Simulation summary

When Mg2GeS4 (I-42m) (absolute temperature 300 K) is calculated with r²SCAN, the phonon thermal conductivity is 6.7 W m⁻¹ K⁻¹, the isotopically pure lattice thermal conductivity is 6.8 W m⁻¹ K⁻¹, the lattice thermal conductivity κL for 100 nm grains is 4.2 W m⁻¹ K⁻¹, the thermal diffusivity of the lattice is 4.5 mm²/s, the isochoric heat capacity per unit volume is 1.51 MJ/(m³ K) and the anharmonic phonon line width in % of frequency (heat-capacity-weighted average) is 1.3.
When Hg2SrF8 (I422) is calculated with r²SCAN, the highest magnetic moment on any atom is 0.34 Bohr magnetons, the Js is 0.00 T and the min(E_non-FM) − EFM is -1 meV per magnetic atom.
When MgCeSbN (P4/nmm) is calculated with r²SCAN, the splitting of the top two valence bands is 0.00 eV.
We ran r²SCAN+U+rVV10 on Rb2AgVBr6 (C2/m) and found that its number of electrons in occupied 4p states per Br atom is 5.5 and its normalized first moment of the occupied Br 4p projected density of states about the VBM is -2.33 eV.
When MoSn2 (I4/mcm) is calculated with PBEsol (remark: doubtful), the bare c-axis plasma frequency ωp,c is 2.766 eV and the ρλ along the c-axis is 27.62 10⁻¹⁶ Ω m².
When Ti7Si3 (P63mc) is calculated with r²SCAN, the volumetric mass density is 4.33 g/cm^3, the decomposition energy (negative if stable) is 81 meV per atom, the cohesive energy (E_coh) is 5.24 eV per atom and the density of states at the Fermi energy is 0.75 per eV per atom.
We ran r²SCAN on Co2Mg11 (I-43m) and found that its DOS(EF) is 0.32 per eV per atom.
We ran HSE06+D3(BJ) on Rh3P3I5F (P31m) and found that its computed minimum direct band gap is 0.779 eV and its hole effective mass (harmonic mean over directions) is 0.457 m_e.
We ran r²SCAN+rVV10 on LaAcCuSe4 (P21/m) and found that its zz component of the La electric-field-gradient tensor in its principal axis system is 3.54 ×10²¹ V/m², its quadrupole asymmetry parameter for lanthanum is 0.70, its magnitude of CQ(La) is 17.6 MHz, its frequency of the uppermost La NQR line is 3.58 MHz, its zz component of the Cu electric-field-gradient tensor in its principal axis system is 3.87 ×10²¹ V/m² and its quadrupole asymmetry parameter for copper is 0.80.
When CdHg4Se2Te3 (Imm2) ((010)-plane biaxial strain: +0.5%) is calculated with Stillinger-Weber (force field), the lowest optical phonon frequency at Γ (imaginary shown as negative) is 32.29 1/cm.
When OsUTlO6 (Imma) is calculated with r²SCAN, the magnetic moment per atom is 0.00 μ_B/atom.
When Na5Cu3HAs4O16 (P1) is calculated with r²SCAN+U, the highest magnetic moment on any atom is 0.74 Bohr magnetons, the Js is 0.00 T and the min(E_non-FM) − EFM is -8 meV per magnetic atom.
We ran r²SCAN+rVV10 on C4H6N4O (P21/c) and found that its volume is 9.2 Å3/atom. In experiments on it, the volume is 9.59 Å³/atom (123 K, diffraction).
When SnGa2O4 (Ama2) is calculated with HSE06, the computed E_gap is 4.17 eV.
We ran r²SCAN on MnCoRh4Ga2 (P4/mmm) and found that its E_f is -0.54 eV per atom.
When AuPdSrSi2 (I-4m2) is calculated with r²SCAN, the zz component of the Sr electric-field-gradient tensor in its principal axis system is -0.51 ×10²¹ V/m², the quadrupole asymmetry parameter for strontium is 0.00, the magnitude of CQ(Sr) is 3.77 MHz, the frequency of the uppermost Sr NQR line is 0.628 MHz, the zz component of the Pd electric-field-gradient tensor in its principal axis system is 1.92 ×10²¹ V/m² and the quadrupole asymmetry parameter for palladium is 0.00.
When Al4Ba (I4/mmm) is calculated with r²SCAN, the surface energy for the energetically favored orientation and termination is 0.68 J/m^2.
We ran r²SCAN+rVV10 on CuHP2O6 (C2/c) and found that its number of electrons in occupied 2p states per O atom is 4.7 and its normalized first moment of the occupied O 2p projected density of states about the VBM is -6.07 eV.
We ran HSE06 on NbWTiO9 (P3m1) (on the lattice of NbWIrO9) and found that its magnetic moment per atom is 0.25 μ_B/atom.
When Mg14ZrSn (P-6m2) is calculated with r²SCAN, the resistivity–mean free path product along the worst axis is 32.5 ×10⁻¹⁶ Ω m².
When In3Se2 (R-3m) is calculated with rev-vdW-DF2, the volumetric mass density is 6.13 g/cm^3, the decomposition energy (negative if stable) is -3 meV per atom and the density of states at the Fermi energy is 0.27 per eV per atom.
When ScCuCaSeS2 (Cmcm) is calculated with HSE06 with spin–orbit coupling, the Seebeck tensor component Saa at 900 K without doping is -151 μV/K, the Seebeck coefficient Sb of the undoped material at 900 K is -741 μV/K and the intrinsic Scc(900 K) is 514 μV/K.
We ran HSE06 with spin–orbit coupling on free carriers (electrons) in α-Ga4GeO8 and found that its maximum S²σ/τ at room temperature is 2.2 ×10¹⁰ W/(m K² s), its maximum S²σ/τ at 600 K is 6.2 ×10¹⁰ W/(m K² s) and its maximum S²σ/τ at 900 K is 11 ×10¹⁰ W/(m K² s).
We ran r²SCAN with spin–orbit coupling on BiS2 (C2/m) (remark: The undoped crystal's own electrons and holes change the coefficient by 10 μV/K or more up to 10¹⁸ per cm³ at 900 K, and the second set's often at heavier doping and lower temperature too. Those values hang on the gap, and on giving electrons and holes the same relaxation time. r2SCAN usually makes a gap too narrow. HSE06 gives these bands a gap of 1.47 eV) and found that its σ/τ (undoped, best-conducting axis, 600 K) is 0.00085 ×10¹⁸ per Ω m s, its σ/τ (undoped, best-conducting axis, 900 K) is 0.050 ×10¹⁸ per Ω m s, its intrinsic conductivity per relaxation time σ/τ at 600 K along the second most conductive axis is 0.00035 ×10¹⁸ per Ω m s, its intrinsic conductivity per relaxation time σ/τ at 900 K along the second most conductive axis is 0.020 ×10¹⁸ per Ω m s, its undoped electrical conductivity over relaxation time along the third principal axis at 600 K is 0.00017 ×10¹⁸ per Ω m s and its undoped electrical conductivity over relaxation time along the third principal axis at 900 K is 0.012 ×10¹⁸ per Ω m s.
When FeVB (Cmcm) is calculated with r²SCAN with spin–orbit coupling, the m_orb(V) for M ∥ c is -0.015 Bohr magnetons and the orbital magnetic moment of vanadium with spins along the a axis is -0.015 Bohr magnetons.
We ran PBEsol on ZnScHo (Pnma) (remark: 4f moments left out) and found that its magnetic moment per atom is 0.00 μ_B/atom.
When Mn3SnP6O24 (P1) is calculated with r²SCAN+U, the electron DOS mass mde is 11 m_e, the NC (300 K) is 9e+20 per cm³, the energy distance to the next-lowest conduction band with the same spin orientation is 0.01 eV, the hole effective mass is 29 m_e, the hole density-of-states effective mass is 14 m_e and the effective DOS Nv (T = 300 K) is 1.3e+21 per cm³.
When LaRhPdSbAs (P4/nmm) is calculated with r²SCAN, the DOS(EF) is 0.39 per eV per atom.
When Ba6SrZrB6O18 (R-3) is calculated with r²SCAN with HSE06 band edges, the p-type pinning energy E_pin(p) − E_VBM is 1.36 eV and the n-type pinning energy below the conduction band minimum is 1.38 eV.
When ilmenite-type TiCdO3 is calculated with r²SCAN, the linear strain along a (%) per 1% increase in volume is 0.25 and the Δc/c (%) per 1% ΔV/V is 0.51.
We ran HSE06 on ZrSrN2 (R-3m) and found that its computed E_gap is 1.16 eV.
We ran r²SCAN on AuMgO2 (P-1) and found that its zz component of the Mg electric-field-gradient tensor in its principal axis system is 2.04 ×10²¹ V/m², its quadrupole asymmetry parameter for magnesium is 0.74, its magnitude of CQ(Mg) is 9.83 MHz and its frequency of the uppermost Mg NQR line is 2.71 MHz.